First-principles data

r2SCAN run on Mg8AuGa2 (C2/m) finished: average Bader volume of Mg = 8.4 Å3, average Bader volume of Au = 54.6 Å3, average Bader volume of Ga = 49.8 Å3
r2SCAN+rVV10 run on InGaTe (P3m1) finished: crystallographic density Dx = 6.42 g/cm³, signed distance to the hull of all other phases (positive above) = 109 meV atom⁻¹, cohesion energy = 2.90 eV per atom, N(EF) = 0.30 per eV per atom
HSE06 + spin-orbit coupling run on LuOBr (lutetium oxybromide) (P4/nmm), hole carriers finished: maximum PF/τ at room temperature with a Seebeck coefficient of at least 100 μV/K in magnitude = 8.1 ×10¹⁰ W/(m K² s)
r2SCAN+rVV10 run on ordered TlTe0.5S1.5 (Pnma) finished: theoretical band-gap energy = 1.4 eV; vs experiment: smallest direct gap = 1.61 eV (UV/Vis/NIR absorption)